formula & symmetry & case & theory & remark & result & observed \\
\hline
Al3Ga2Sr & C2/m & - & DFT (r2SCAN) & - & C44 29.6 GPa; C55 36.8 GPa; C66 22.3 GPa; C15 -10.7 GPa; C25 -2.2 GPa; C35 1.7 GPa & - \\
AgNiSe2 & R-3m & - & DFT (r2SCAN) & - & critical temperature for antiferromagnetic order 309 K; TMF 391 K; Curie–Weiss θ 315 K; magnon bandwidth 332 meV & - \\
Mg2TiO4 & P4122 & - & DFT (r2SCAN) & - & piezoelectric stress coefficient e33 maximized over crystal orientation 0.00 C m⁻²; maximum longitudinal piezoelectric strain coefficient 0.0 pC/N; maximum shear piezoelectric response d_shear 0.6 pC/N; hydrostatic piezoelectric strain coefficient (magnitude) 0.0 pC/N; largest longitudinal open-circuit electric field per unit uniaxial stress 0.0 mV m/N; highest thickness coupling coefficient k_t² 0.0 % & - \\
tetragonal zircon BiO4V & - & uniaxial [001] strain of +1.5% & DFT-PBEsol & without LO-TO splitting & maximum zone-center phonon frequency (no LO-TO splitting) 858 cm⁻¹ & unstrained BiO4V (I41/amd): highest zone-centre phonon 858 cm⁻¹ (Raman) \\
CoPt3 & Pm-3m & - & hybrid DFT (HSE06) & doubtful: it includes the strain energy of another functional's geometry & enthalpy of formation -0.37 eV atom⁻¹ & - \\
CoTi2V2 & I4/mmm & - & DFT (r2SCAN) & - & compression modulus 158 GPa & - \\
AlGeSe & R-3m & temperature: 300 K & r2SCAN+rVV10 & - & phonon thermal conductivity in the a direction inside one 100 nm grain 14 W/mK; intragranular κ_lat along the b axis (grain size 100 nm) 14 W/mK; κL along c in a single 100 nm grain 0.88 W/mK & - \\
Pd4Ni & Immm & - & PBEsol+DMFT & - & largest paramagnetic-state d-shell local moment at long times 0.776 μB; largest instantaneous d-shell magnetic moment 1.059 μB & - \\